DFT results

According to r2SCAN, Fe8Co2Ga [C2/m] has a cell volume per atom of 11.7 Å³/atom.

At the r2SCAN level, Pd5AlSb [P4/mmm] shows an electric field gradient Vzz at Al of -0.40 ×10²¹ V/m², an EFG asymmetry parameter η at the Al site of 0.00, an absolute value of eQV_zz/h at the aluminum nucleus of 1.42 MHz, a highest nuclear quadrupole resonance frequency of aluminum of 0.426 MHz, an electric field gradient Vzz at Sb of -1.93 ×10²¹ V/m² and an EFG asymmetry parameter η at the Sb site of 0.00.

According to r²SCAN+rVV10 with HSE06 band edges, S_O in V2O5 [C2/m] (4i site at (0.15, 0, 0.48), in equilibrium with the host's decomposition products) (remark: further charges may be stable) has a charge-state +4 formation energy (EF at the VB maximum) of -4.88 eV, a charge-state +3 formation energy (EF at the VB maximum) of -2.27 eV, a charge-state +1 formation energy (EF at the VB maximum) of 2.71 eV and a charge-state 0 formation energy (EF at the VB maximum) of 4.43 eV.

At the r2SCAN level, Lu3AlO6 [Cmc21] shows a phonon contribution to the Helmholtz free energy (T = 50 K) of 67 meV atom⁻¹, a phonon contribution to the Helmholtz free energy (T = 100 K) of 65 meV atom⁻¹, a phonon contribution to the Helmholtz free energy (T = 200 K) of 55 meV atom⁻¹, a phonon contribution to the Helmholtz free energy (T = 298 K) of 39 meV atom⁻¹, a phonon contribution to the Helmholtz free energy (T = 600 K) of -49 meV atom⁻¹ and a phonon contribution to the Helmholtz free energy (T = 1000 K) of -221 meV atom⁻¹.

According to PBEsol+DMFT at 600 K with a fixed double counting, paramagnetic, Mn2Ga5 [P4/mbm] has an Eg (DMFT, paramagnetic) of 0.0 eV, a maximum root-mean-square z component of the instantaneous local moment in DMFT of 2.79 μB and a local magnetic moment at long times in dynamical mean-field theory of 2.22 μB.

At the Meep, on r²SCAN+rVV10 level, Dy6FeTe2 [P-62m] shows an extinction ratio of the wire grid at 248 nm of 26.4 dB and a transmittance of the wire-grid polariser at a wavelength of 248 nm of 44 %.

According to r2SCAN, Zr2Ni2Cu [Immm] has a formation energy of -0.35 eV per atom.

At the r²SCAN+rVV10 level, the CdI2-type ZrSe2 (0001) surface shows a surface IP of 5.96 eV. Experiment gives ZrSe2 (P-3m1) a surface ionisation energy of 6.12 eV (single crystal, (001) face, photoemission).

According to LDA, In2Bi [P63/mmc] has a B0 of 48 GPa.

At the HSE06 level, C16H16N4OS [P-1] shows a calculated energy gap of 3.18 eV.

According to r²SCAN+rVV10, NbP2Se6 [P1] has an in-plane hole mass of 3.0 mₑ, a density-of-states mass md* for holes of 4.6 mₑ, a Nv at 300 K of 2.5e+20 per cm³, a separation of the two highest valence bands in the VBM spin channel of 0.73 eV and an energy offset to the valence-band maximum of the other spin channel of 0.72 eV.

At the r²SCAN+rVV10 level, AlGePo [R-3m] shows a formation energy relative to the convex hull of 0.0 meV atom⁻¹, an E_coh of 3.58 eV per atom, a crystallographic density Dx of 5.77 g/cm3 and a SOC-corrected formation energy of -0.096 eV per atom.

At the WC level, Ga3AlPBiAs2 [Pm] shows a calculated energy gap of 0.00 eV.

At the r2SCAN level, Sr2Pt8As [Amm2] shows an interband ε2 at 3 eV of 12 and an interband ε2 at 5 eV of 5.5.

At the HSE06 level, Rb2PtBr4 [I4/mmm] shows a calculated energy gap of 3.04 eV.

According to r²SCAN+rVV10 with HSE06 band edges, C2/c LuNbO4(110) on Cmce LaOS(110) has a valence band step from LaOS to LuNbO4 of -2.44 eV and a conduction band step from LaOS to LuNbO4 of 0.25 eV.

According to r2SCAN, La2ScIn [P21/m] has an absolute value of eQV_zz/h at the indium nucleus of 86.6 MHz and a highest nuclear quadrupole resonance frequency of indium of 14.1 MHz.

At the r²SCAN shifted to the HSE06 gap level, Cu2In2O5 [Pna21] shows a RI at 589 nm (along a) of 2.30, a refractive index nb at 589 nm of 2.13 and a n (E ∥ c, λ = 589 nm) of 2.29.

According to r2SCAN, the (110) surface of Mg2Si [Fm-3m] (ending in Mg2Si over Mg2Si, from the bulk band edges) has a surface IP of 4.03 eV.

At the r2SCAN level, Sc3HfRu4 [R-3m] shows a reflectance trough wavelength of 700 nm and a reflectivity at the bottom of the spectral dip of 31 %.

At the r²SCAN+rVV10 level, BaLaCuS3 [Cmcm] shows a hole effective mass along a of 1.1 mₑ, a b-axis hole effective mass of 1.7 mₑ and a c-axis hole effective mass of 2.5 mₑ.

At the r²SCAN with spin–orbit coupling level, TiFe3Co4 [Pmmm] shows an anisotropy field Ba of 0.23 T, a κ (magnetic hardness) of 0.25, a theoretical maximum energy product of 295 kJ/m³ and a spin magnetisation of 1.87 T.

According to HSE06, monoclinic HfO2 has a κph(300 K) along a from HSE06 Boltzmann transport calculations of 12.40 W m-1 K-1, a κL along b at 300 K (BTE, HSE06) of 13.23 W m-1 K-1, a component of the lattice thermal conductivity tensor along c at 300 K (DFT-HSE06, BTE) of 10.53 W m-1 K-1, a MFP below which phonons contribute 50% of κ_lat at 300 K (HSE06, BTE) of 38.7 nm, an average lattice thermal conductivity without isotope scattering at 300 K from the Boltzmann transport equation using HSE06 of 12.19 W m-1 K-1 and a fractional four-phonon scattering rate Γ4/Γ_tot of heat-carrying phonons at 300 K from the HSE06 Boltzmann transport equation (BTE) of 3.5 %. When it is measured, the thermal conductivity is 1.14 W/(m K) (monoclinic).

According to r²SCAN+rVV10, cubic ZnS(110) grown on cubic AlP(110) has a W_sep of 1.86 J/m2, a shortest interatomic distance across the interface of 2.32 angstrom and an interfacial dipole of -0.149 eV.